orthorhombic EuK₄P₂S₈ [Ibam] by r²SCAN+rVV10 → C_V at 50 K 126 J/(mol K), C_V at 100 K 224 J/(mol K), C_V at 200 K 302 J/(mol K), C_V at 298 K 334 J/(mol K), C_V at 600 K 363 J/(mol K), C_V at 1000 K 369 J/(mol K)
Pd₂₀Sb₇ with Pt substituted for 6 of the 20 Pd atoms by DFT (r2SCAN) → relative formation volume ΔV_f/V_elements -13.6 %, formation enthalpy -0.390 eV/atom, energy relative to the lowest-energy decomposition products 0.00016 eV/atom
tetragonal Al₂NbTi₃ [P4/mmm] by PBEsol+DMFT → Sommerfeld coefficient γ 11.922 mJ/(mol K²)
orthorhombic MnWTa₂ [Pmma] by PBEsol+DMFT → Sommerfeld coefficient γ 5.636 mJ/(mol K²)
tetragonal MgCaSi [P4/nmm] by PET-OMAD-S (machine-learned potential) → absolute entropy at 298.15 K 83.73 J/(mol K)
monoclinic NiCoB₂ [C2/m] by PBEsol+DMFT → Sommerfeld coefficient γ 6.136 mJ/(mol K²)
orthorhombic AgRb₂CsF₅ [Immm] by DFT (r2SCAN) → energy above hull (E_hull) 31 meV atom⁻¹, atomisation energy per atom 3.45 eV per atom, total density of states (TDOS) at E_F 0.64 per eV per atom, Sommerfeld parameter γ from the bare DOS at E_F 13.50 mJ/(mol K²), density 4.55 g cm⁻³
VAl [P21/m] by DFT (PBEsol) → lowest Γ-point phonon frequency excluding acoustic modes (imaginary reported as negative) 172.0 cm^-1, average linear CTE at 300 K 8.463 ppm/°C, Grüneisen γ(300 K) 1.445, molar heat capacity at constant pressure and 300 K 44.88 J/(mol K), absolute entropy at 298.15 K 45.06 J/(mol K)
orthorhombic Zn₂Pd₄Ca [Fmmm] by DFT (r2SCAN) → energy above hull (E_hull) 98 meV atom⁻¹, atomisation energy per atom 3.61 eV per atom, total density of states (TDOS) at E_F 0.27 per eV per atom, Sommerfeld parameter γ from the bare DOS at E_F 4.34 mJ/(mol K²), density 8.55 g cm⁻³
orthorhombic Os₂Pa [C222₁] by r²SCAN, harmonic, at constant volume → lattice specific heat at 298 K in the harmonic approximation (r2SCAN) 72.9 J/(mol K)
MnCrF4 [P21/c] by r²SCAN+U → C_V at 50 K 27.6 J/(mol K), C_V at 100 K 67.8 J/(mol K), C_V at 200 K 112.2 J/(mol K), C_V at 298 K 129.6 J/(mol K), C_V at 600 K 144.0 J/(mol K), C_V at 1000 K 147.6 J/(mol K)
CuBe2CoO4 [P-3m1] by r²SCAN+U, harmonic, at constant volume → harmonic isochoric heat capacity at 298 K from r2SCAN with a Hubbard U correction 122.4 J/(mol K)
YPtAl4Ge2 [R-3m] by DFT (r2SCAN) → energy above hull (E_hull) 0.0 meV atom⁻¹, atomisation energy per atom 4.74 eV per atom, total density of states (TDOS) at E_F 0.18 per eV per atom, Sommerfeld parameter γ from the bare DOS at E_F 3.44 mJ/(mol K²), density 5.73 g cm⁻³, formation enthalpy with spin-orbit coupling -0.747 eV per atom
tetragonal Au₄La₂Ge₃Sb [P4̄m2] by DFT (r2SCAN) → energy above hull (E_hull) 54 meV atom⁻¹, atomisation energy per atom 4.20 eV per atom, total density of states (TDOS) at E_F 0.43 per eV per atom, Sommerfeld parameter γ from the bare DOS at E_F 10.1 mJ/(mol K²), density 10.54 g cm⁻³, formation enthalpy with spin-orbit coupling -0.640 eV per atom
hexagonal MoP, +2% biaxial strain in the (11-20) plane by PBEsol+DMFT → Sommerfeld coefficient γ 2.070 mJ/(mol K²); vs observed: MoP (P-6m2): Sommerfeld coefficient = 2.38 mJ/(mol K²) (from the heat capacity, on a single crystal)
tetragonal AlAuY₂ [P4/mmm] by DFT (r2SCAN) → energy above hull (E_hull) 53 meV atom⁻¹, atomisation energy per atom 4.48 eV per atom, total density of states (TDOS) at E_F 0.47 per eV per atom, Sommerfeld parameter γ from the bare DOS at E_F 4.40 mJ/(mol K²), density 7.11 g cm⁻³, formation enthalpy with spin-orbit coupling -0.681 eV per atom
orthorhombic Al₃PtTi₂ [Cmmm] by PBEsol+DMFT → Sommerfeld coefficient γ 13.014 mJ/(mol K²)
tetragonal CuNd₂O₄ [I4/mmm], at 1.5 GPa by PBEsol+DMFT → Sommerfeld coefficient γ 3.024 mJ/(mol K²)
CaIn2P2 [R-3m] by DFT (PBEsol) → absolute entropy at 298.15 K 165.75 J/(mol K)
ZrMo2C2 [Immm] by PBEsol+DMFT → Sommerfeld coefficient γ 7.125 mJ/(mol K²)
tetragonal VBaP₂ [P4/nmm] by PBEsol+DMFT → Sommerfeld coefficient γ 12.724 mJ/(mol K²)
monoclinic AlMn₂Na₅F₁₂ [P2₁/c] by a learned potential, harmonic, at constant volume, on a structure that the potential relaxed and DFT didn't → harmonic heat capacity at 298 K by a learned potential 428 J/(mol K)
Pt12In3Sb [P4/mmm] by DFT (r2SCAN) → energy above hull (E_hull) 12 meV atom⁻¹, atomisation energy per atom 5.26 eV per atom, total density of states (TDOS) at E_F 0.55 per eV per atom, Sommerfeld parameter γ from the bare DOS at E_F 20.8 mJ/(mol K²), density 17.92 g cm⁻³, formation enthalpy with spin-orbit coupling -0.354 eV per atom
BaGd2PdO5 [P4/mbm] by DFT (r2SCAN) → C_V at 50 K 45.9 J/(mol K), C_V at 100 K 103.5 J/(mol K), C_V at 200 K 162.9 J/(mol K), C_V at 298 K 189.0 J/(mol K), C_V at 600 K 214.2 J/(mol K), C_V at 1000 K 220.5 J/(mol K)
C54 TiGe₂ [Fddd] by PBEsol+DMFT → Sommerfeld coefficient γ 2.916 mJ/(mol K²)
tetragonal Cu₂Mo [I4/mmm] by PBEsol+DMFT → Sommerfeld coefficient γ 5.205 mJ/(mol K²)
Ni6IrZn3 [P21/m] by DFT (r2SCAN) → energy above hull (E_hull) 22 meV atom⁻¹, atomisation energy per atom 4.08 eV per atom, total density of states (TDOS) at E_F 0.73 per eV per atom, Sommerfeld parameter γ from the bare DOS at E_F 17.1 mJ/(mol K²), density 10.67 g cm⁻³, formation enthalpy with spin-orbit coupling -0.138 eV per atom
ZrCoZn5 [P4/mmm] by DFT (r2SCAN) → energy above hull (E_hull) 98 meV atom⁻¹, atomisation energy per atom 2.67 eV per atom, total density of states (TDOS) at E_F 0.29 per eV per atom, Sommerfeld parameter γ from the bare DOS at E_F 4.90 mJ/(mol K²), density 7.16 g cm⁻³
cubic BiSnAu₄ [F4̄3m] by DFT (r2SCAN) → energy above hull (E_hull) 83 meV atom⁻¹, atomisation energy per atom 3.17 eV per atom, total density of states (TDOS) at E_F 0.29 per eV per atom, Sommerfeld parameter γ from the bare DOS at E_F 4.14 mJ/(mol K²), density 14.57 g cm⁻³, formation enthalpy with spin-orbit coupling 0.058 eV per atom
monoclinic Ni₂FeTe₄ [C2/m], at 7.5 GPa by PBEsol+DMFT → Sommerfeld coefficient γ 18.060 mJ/(mol K²)
RbYHf2O6 [P21/c] by first-order quasi-harmonic phonons in HSE06 (with r²SCAN's k-mesh correction) → HSE06 direction-averaged linear CTE at 300 K 9.6 ppm/°C, mean linear thermal expansion coefficient from 300 to 1000 K calculated with HSE06 10.7 ppm/°C, HSE06 Grüneisen parameter γ at 300 K 0.96, (∂P/∂T)_V at 300 K (HSE06) 2.21 MPa/K, HSE06 isobaric heat capacity at 300 K 202 J/(mol K), HSE06 volume at 300 K including vibrational effects 14.51 Å³/atom
trigonal Ga₂PdRh₃ [P3̄m1] by PBEsol+DMFT → Sommerfeld coefficient γ 11.214 mJ/(mol K²)